Calculated properties

Formula	Symmetry	Case	Functional	Remark	Result	experimental value
NpAsTe	P2$_{1}$/m, No. 11	-	r²SCAN	-	net magnetic moment 0.0 μB/atom	-
Zn$_{4}$Cr$_{3}$O$_{13}$	P-43m, No. 215	-	r²SCAN+U	-	net magnetic moment 0.0 μB/atom	-
MnCoNiAl	F-43m	-	r²SCAN	-	density 7.04 g/cm³; energy above competing phases -69 meV/atom; cohesive energy 4.55 eV/atom; states at Fermi level 0.20 per eV per atom	-
wolframite-type MgWO$_{4}$	-	-	r²SCAN+U	-	net magnetic moment 0.0 μB/atom	-
CsRb(N$_{3}$)$_{2}$	P4/mcc, No. 124	-	r²SCAN	with a line 88% as strong at 124 cm⁻¹	strongest Raman line between 120 and 400 cm⁻¹ 153 cm⁻¹	-
ThUSb2As2	I4/mmm	-	the Hubbard-I limit (on PBEsol, with multiplets scaled as the lanthanides' are)	-	f ion's valence in the Hubbard-I limit 4; energy to bring an electron from the filled bands into the f shell, in the Hubbard-I limit 0.2 eV	-
NaCuZrSe3	Pnma	-	r²SCAN	-	volume 23 Å³/atom	-
Pb$_{2}$CdF$_{6}$	P-62m, No. 189	-	r²SCAN	-	formation energy -2.5 eV/atom	-
Rb$_{2}$VOCl$_{4}$	P4mm, No. 99	-	r²SCAN+U	the magnetic order is undecided	largest atomic moment 0.72 μB; magnetisation 0.05 T; lead of parallel spins over the best other order 0.0 meV per magnetic atom	-
TlNi$_{2}$Se$_{3}$	R-3m, No. 166	-	PBE	-	density 6.86 g/cm³; energy above competing phases 5 meV/atom; cohesive energy 3.57 eV/atom	-
W$_{3}$CoB$_{3}$	Cmcm, No. 63	-	PBE	-	volume 10 Å³/atom	volume 10.24 Å³/atom (diffraction)
half-Heusler LiZnP	-	uniaxial [001] strain of -0.5%	GW (G0W0@PBEsol)	-	theoretical band gap 1.7 eV	unstrained LiZnP (F-43m): band gap 2.04 eV (direct)
Cs$_{5}$CuI$_{4}$	P4/m, No. 83	-	r²SCAN+rVV10	-	lowest optical vibration 35 cm⁻¹; highest vibration at Γ, with the longitudinal shift 92 cm⁻¹; frequency of Cu in step with its own copies 53 cm⁻¹	-
Gd$_{2}$Si$_{2}$B	Cmcm, No. 63	-	r²SCAN	-	density 5.97 g/cm³; energy above competing phases 511 meV/atom; cohesive energy 4.97 eV/atom; states at Fermi level 0.28 per eV per atom	-
delafossite CuAlO$_{2}$	R-3m, No. 166	external pressure of 2 GPa	PBEsol	-	shear modulus (Hill average) 83.13 GPa; Young's modulus (Hill average) 217.7 GPa; elastic constant C11 313.6 GPa; elastic constant C12 81.68 GPa; elastic constant C13 99.88 GPa	-
ZrNBr	I-4m2, No. 119	-	r²SCAN+rVV10	-	formation energy -1.8 eV/atom	-
NbP	I4$_{1}$md, No. 109	(110) facet, 5.9 Å thick	r²SCAN	-	surface energy 2.3 J/m2	-
RuCo$_{2}$NiSi$_{8}$	R3m, No. 160	+0.75% (0001) biaxial strain	PET-OMat-S (machine-learned potential)	-	volume 14 Å³/atom	-
GeTe	R-3m, No. 166	nonmagnetic calculation	r²SCAN+rVV10	-	density 5.84 g/cm³; cohesive energy 3.35 eV/atom; states at Fermi level 0.034 per eV per atom	GeTe (R3m): density 6.14 g/cm³, cohesive energy 589 kJ/mol (heats of formation)
LiMnNiSn	F-43m, No. 216	-	PBE	-	net magnetic moment 1.0 μB/atom	-
rocksalt BaS	-	-	GLLB-SC	-	mean electron effective mass 0.47 m_e	-
RbVMoO$_{6}$	Pnma, No. 62	-	r²SCAN	-	static dielectric constant 11	-
Cr$_{2}$NbWO$_{8}$	P2, No. 3	-	r²SCAN	-	density 6.62 g/cm³; cohesive energy 6.17 eV/atom; states at Fermi level 0.18 per eV per atom	-
KCu$_{3}$O$_{4}$	P4/mmm, No. 123	-	HSE06	-	largest atomic moment 0.69 μB; magnetisation 0.00 T	-
MoNiSi	F-43m, No. 216	(110) facet, 5.9 Å thick	PBE	-	density of states within about 0.2 eV of the Fermi level 0.796 states/eV per atom; spin polarisation near the Fermi level 44.68 %; largest spin moment on one atom 0.611 μB	-
hcp Ti	-	-	LDA	-	lowest optical phonon at the zone centre (negative if imaginary) 107.3 cm⁻¹	-
CaAuAl	Pnma, No. 62	-	r²SCAN	-	width of the hyperbolic range of photon energy 0.00 eV; chroma C* 5; lightness L* 77; redness a* 3; yellowness b* -4; least plasma energy over polarisations 3.46 eV	-
layered perovskite Sr$_{2}$VO$_{4}$	-	-	r²SCAN+U+rVV10	-	largest atomic moment 0.76 μB; magnetisation 0.00 T	-
B2 MnAu	-	+3% (111) biaxial strain, out-of-plane dimension fixed	SevenNet-l3i5 (machine-learned potential)	-	energy relative to the unstrained cell 27.91 meV/atom; mean in-plane stress, positive in tension 8.457 GPa	-
Cu2ZnSnO4	P-3m1	+0.75% biaxial strain in the (0001) plane	PBEsol	doubtful	net magnetic moment 0.1 μB/atom	-
SrRh$_{2}$BP	P4/nmm, No. 129	-	r²SCAN with the coupling to phonons	-	Sommerfeld coefficient γ in r2SCAN 8.09 mJ/(mol K²)	-
HfTiV$_{2}$N$_{4}$	P2/m, No. 10	-	PBEsol	-	formation energy -1.6 eV/atom	-